According to PET-OMAD-S (machine-learned potential), trigonal ordered Ga0.5Al0.5P [No. 156] has a volume per atom of 20.3 Å³ per atom.
According to PET-OMat-S (machine-learned potential), the (101) surface plane of tetragonal GaTe2Tl [No. 140] (thickness t = 5.3 Å) (remark: doubtful) has a surface formation energy of 0.08 J/m^2.
According to HSE06, orthorhombic K2PdTe2 [No. 71] has a net spin moment of 0.00 Bohr magnetons per atom.
At the GGA-PBE level, orthorhombic ordered Zr0.5Ti0.5O2 [No. 65] (remark: doubtful) shows an electron band mass of 0.95 mₑ.
According to r2SCAN+rVV10, Cs2AuBr [P4/mmm] has a volume per atom of 37.9 Å³ per atom.
According to a learned potential, on a structure that the potential relaxed and DFT didn't, triclinic ordered Na3.5Li0.5GeO4 [No. 1] has a volume of the MLFF-optimized structure without DFT optimization of 12.49 Å³ per atom, a ΔEf with both energy and relaxation from an ML potential instead of DFT of -1.966 eV/atom and a ΔE_MLIP vs. competing phases (MLIP-relaxed, not DFT-relaxed) of 51 meV atom⁻¹.
At the r2SCAN+U level, rhombohedral Fe2MnO6Tc [No. 146] shows a crystal density of 5.63 g/cm³ and a decomposition energy (negative if stable) of 26 meV atom⁻¹.
According to r²SCAN, rhombohedral HfN2Nb [No. 166] has a volume per atom of 11.2 Å³ per atom.
According to r²SCAN, NaLiTl [P-3m1] has a crystal density of 5.46 g/cm³ and a decomposition energy (negative if stable) of 59 meV atom⁻¹.
According to VASP (PBEsol), GaSe:Cd,Te ([Cd] = 10^17.55 cm⁻³, [Te] = 10^20.5 cm⁻³) grown at 800 °C with anion share 1 has a decimal logarithm of the hole number density per cubic centimetre of 17.41, a log10 of the compensating charge density in cm⁻³ of 16.34 and a dopant supersaturation of -0.136 eV.
According to isotropic Eliashberg theory in PBEsol, cubic Tc2Zr [No. 227] has a superconducting transition temperature from isotropic Eliashberg theory of 19.1 K. Measurements on Tc2Zr (C14, P63/mmc) find a superconducting temperature of 7.6 K.
At the DD-r2SCANH with spin-orbit coupling level, orthorhombic CuSe3ThTl [No. 63] shows a minimum direct energy gap less the fundamental gap with the dielectric-dependent hybrid DD-r²SCANH of 0.11 eV.
At the r²SCAN level, hexagonal As12Ni16Y5Zr3 [No. 189] shows a volume per atom of 15.1 Å³ per atom.
According to r2SCAN+D4, orthorhombic AgBiTe2 [No. 43] has a volume per atom of 30.2 Å³ per atom. In experiments on AgBiTe2 (P-3m1), the volume is 29.89 Å³/atom (diffraction).
According to GGA-PBE, ErS [F-43m] has a computed band gap of 0.00 eV.
At the PBEsol+DMFT at 600 K with a fixed double counting, paramagnetic level, tetragonal Ni4P2Zr [No. 136] shows a band gap of the paramagnetic state from DMFT of 0.0 eV, a DFT+DMFT mass enhancement factor of 1.3, a linear specific-heat coefficient γ (DMFT, per f.u.) of 19.5 mJ/(mol K²), a largest DMFT instantaneous on-site magnetic moment (z component) of 1.00 μB and a largest persistent on-site moment along one axis in the paramagnetic DMFT solution of 0.1 μB.